First-principles data

AgHg2Te2I (Cm, #8) was studied in HSE06 with spin-orbit coupling, where its HSE06 band gap including spin-orbit coupling equals 0.29 eV, its HSE06 spin-splitting energy ΔE at the VBM equals 36 meV, its HSE06 k-linear spin-splitting coefficient at the VBM equals 1.73 eV Å, its Rashba contribution to the spin texture at the valence band edge (HSE06) equals 85 %, its fraction of the valence-band-edge spin texture along a single axis (HSE06) equals 85 % and its overall uniaxial spin fraction at the valence band maximum in HSE06 equals 70 %.
Measurements on Sb2Te2Se (alloy, R-3m) find a band gap of 0.38 eV (4.2 K, infrared transmission). Sb2Te2Se (Cm, #8) was studied in HSE06 with spin-orbit coupling, where its HSE06 band gap including spin-orbit coupling equals 0.40 eV, its HSE06 spin-splitting energy ΔE at the VBM equals 38 meV, its CB-edge spin splitting Δc from HSE06 equals 1 meV, its Rashba parameter at the conduction band minimum (HSE06) equals 0.07 eV Å, its HSE06 single-axis weight of the spin polarisation at the bottom of the conduction band equals 85 % and its overall weight of one spin axis in the CB-edge spin texture with the HSE06 hybrid functional equals 85 %.